DFT results

Compound	Symmetry	Method	Largest atom-resolved magnetic moment [μ_B]	Saturation magnetisation μ_0M_s [T]	Absolute value of the spin polarization at E_F [%]	Magnetic energy difference ΔE = E_other − E_FM (lowest-energy other order) [meV per magnetic atom]	measured
Co2FeAl	Fm-3m	DFT-r2SCAN	2.93	1.29	66	176	saturation magnetisation = 1.23 T (bulk); CoFe0.5Al0.5 (Pm-3m): ordered moment = 2.68 μB (film, 10 nm, for Fe, 300 K, XMCD sum rules)